Compound  Theory  Result  expt.
anatase-type SnO<sub>2</sub>  PBEsol  lowest optical phonon at the zone centre (negative if imaginary) 144.3 cm⁻¹; mean lattice thermal conductivity at 300 K 19.70 W/(m K); lattice thermal conductivity across the c axis at 300 K 22.73 W/(m K); lattice thermal conductivity along the c axis at 300 K 13.63 W/(m K); mean lattice thermal conductivity at 300 K with a single isotope of each element 20.17 W/(m K)  SnO2 (P42/mnm): thermal conductivity 0.302 W/(cm K) (ceramic, 310.5 K, 98 wt% SnO2, bulk density 6.56 g/cm3), thermal conductivity 98 W/(m K) (along c, 300 K); SnO2 (rutile, P42/mnm): thermal conductivity 55 W/(m K) (in the basal plane)
calcite-type ScBO<sub>3</sub>  r²SCAN  theoretical band gap 4.9 eV  -